{"formula": "In4AlPAs4", "sg": "Imm2", "case": "+2% uniaxial strain parallel to [100]", "xc": "PET-OMAD-S (machine-learned potential)", "volume per atom [Å3/atom]": 27}
{"formula": "LaPb2TaO6", "sg": "I4/m", "case": "under 6 GPa", "xc": "r²SCAN", "volume per atom [Å3/atom]": 15}
{"formula": "copper(II) niobate", "sg": "P2_1/c", "xc": "HSE06", "volume per atom [Å3/atom]": 12, "measured": "CuNb2O6 (Pbcn): volume 11.26 Å³/atom (diffraction)"}
{"formula": "Ra8Bi4O17", "sg": "Cm", "xc": "r²SCAN", "volume per atom [Å3/atom]": 19}
{"formula": "orthorhombic KCNS", "xc": "LDA", "volume per atom [Å3/atom]": 19, "measured": "volume 20.93 Å³/atom (diffraction)"}
{"formula": "4H hexagonal elemental silver", "xc": "GGA-PBEsol", "volume per atom [Å3/atom]": 17, "measured": "volume 18.04 Å³/atom (diffraction)"}
{"formula": "SrTaCu2As3", "sg": "Cmce", "xc": "r²SCAN", "volume per atom [Å3/atom]": 23}
{"formula": "Ga3AlSbAs3", "sg": "Pmm2", "xc": "GGA-PBEsol", "volume per atom [Å3/atom]": 24}
{"formula": "CCl3F3Si", "sg": "C2/m", "case": "under 3 GPa", "xc": "HSE06+D3", "volume per atom [Å3/atom]": 18, "measured": "CCl3F3Si (C2/m) at ambient pressure: volume 21.24 Å³/atom (diffraction)"}
{"formula": "Mg2IrAg", "sg": "Fm-3m", "xc": "r²SCAN", "volume per atom [Å3/atom]": 16}
{"formula": "Zr4N5Te", "sg": "P-3m1", "xc": "GGA-PBEsol", "volume per atom [Å3/atom]": 14}
{"formula": "KLa2OsO6", "sg": "P2_1/c", "xc": "r²SCAN", "volume per atom [Å3/atom]": 15}
{"formula": "Cs4Cd5PdS8", "sg": "C2", "xc": "r2SCAN+rVV10", "volume per atom [Å3/atom]": 29}
{"formula": "PtRhCu2", "sg": "Cmmm", "xc": "optB88-vdW", "volume per atom [Å3/atom]": 14}
{"formula": "Ca3PtAl3Sn2", "sg": "P-62m", "xc": "WC", "volume per atom [Å3/atom]": 22}
{"formula": "Sn4Ge3Si3", "sg": "Imm2", "case": "biaxial ε_∥ = -1.5%, (001) plane", "xc": "r²SCAN", "volume per atom [Å3/atom]": 26}